ScZr2InB in P4/mmm by DFT (r2SCAN) (remark: metallic, and in good metals electrons carry most of the heat) -> bulk/shear modulus ratio 1.28, longitudinal wave speed cL 6.14 km/s, sound velocity vT (shear mode) 3.80 km/s, average sound velocity 4.19 km/s, ΘD 458 K, minimal lattice thermal conductivity (k_min) 1.0 W/(m K)
Bi2GaO5 in C2/c by DFT (r2SCAN) -> 6s-projected electron count per Bi site in the occupied bands 1.6, band center ε_6s − EF of occupied Bi states -8.79 eV, 6p-projected electron count per Bi site in the occupied bands 1.2, band center ε_6p − EF of occupied Bi states -4.39 eV, 4s-projected electron count per Ga site in the occupied bands 0.5, band center ε_4s − EF of occupied Ga states -6.20 eV
NiCu3 in I4/mmm by DFT (r2SCAN) -> unscreened plasma energy ħω_pl 6.2 eV, root-mean-square Fermi velocity 0.63 ×10⁶ m/s, logarithmic average phonon frequency ω_log 20 meV, coupling-weighted RMS phonon energy 23 meV, EPC constant λ × second moment of the phonon energy ⟨ω²⟩ 43 meV², energy below which phonons contribute 50% of the EPC constant λ 22 meV
BaAl2Sb2O7 in R32, F atom occupying an O lattice site, 3b site (0, 0, 0.5), under growth conditions most favorable to the defect by r2SCAN with HSE06 band edges -> formation energy E_f of the defect with charge +1 for a Fermi level at the top of the valence band -1.11 eV, formation energy E_f of the defect with charge -1 for a Fermi level at the top of the valence band 6.84 eV
Y3Ni4Sn2 in C2/m by DFT (r2SCAN) -> mean atomic volume 19.4 Å^3/atom
FrNiTiOF5 in Imma by hybrid DFT (HSE06) -> calculated minimum direct band gap 4.59 eV, calculated electronic band gap Eg with SOC included 4.53 eV
LiPbBr3 in P21/m by optB88-vdW (remark: doubtful) -> electron effective mass m* 0.68 m₀
MgRhSb in F-43m by DFT (r2SCAN) -> incompressibility 107 GPa
MgIrIn4 in Pmma by DFT (r2SCAN) -> plasma frequency 4.06 eV, rms Fermi velocity ⟨v_F²⟩^(1/2) 6.83 ×10⁵ m/s, ρ0 × λ 21.9 ×10⁻¹⁶ Ω m², minimum plasma energy ħω_p 3.62 eV, maximum plasma frequency 4.77 eV, resistivity–mean free path product along the best axis 16.2 ×10⁻¹⁶ Ω m²
Sc3CuAu2In3 in P-62m by DFT (r2SCAN) -> incompressibility 102 GPa
2H-WSe2 in P63/mmc, vacancy of Se next to a vacancy of Se by hybrid DFT (HSE06) -> acceptor ionization energy (0/1-) 1.07 eV, transition level ε(0/1-) measured down from the CBM 0.38 eV
VPd3 in Pm-3m by DFT (r2SCAN) -> shear elastic modulus 78.1 GPa, Young's modulus (Y) 205 GPa, Poisson's coefficient ν 0.31, theoretical density 10.5 g/cm^3, bulk modulus under hydrostatic loading 179 GPa, AU 1.0; vs measured: VPd3 (I4/mmm): shear modulus 75.5 GPa (ultrasonic sound velocities at 10 MHz), bulk modulus 180.3 GPa (ultrasonic sound velocities at 10 MHz)
SrRhZn, slab cut parallel to the (100) plane, ~9 Å thick, indexed on the ordered crystal's axes, outermost Rh replaced by Ru by HSE12s -> magnetization M 0.28 μB per atom
NaLiInGaS4 in P1 by DFT (r2SCAN) (remark: doubtful) -> reciprocal of the direction-averaged inverse hole effective mass 1.660 m₀
In3GaN3Sb in Pmm2 by hybrid DFT (HSE06) (remark: without LO-TO splitting) -> ω_max(Γ) 603 cm^-1
cubic Ir(100) on a tetragonal ZrO2(001) substrate, lattice match 2 by r2SCAN+rVV10 (remark: this method failed a lab check: work of separation) -> work of separation 1.85 J m⁻²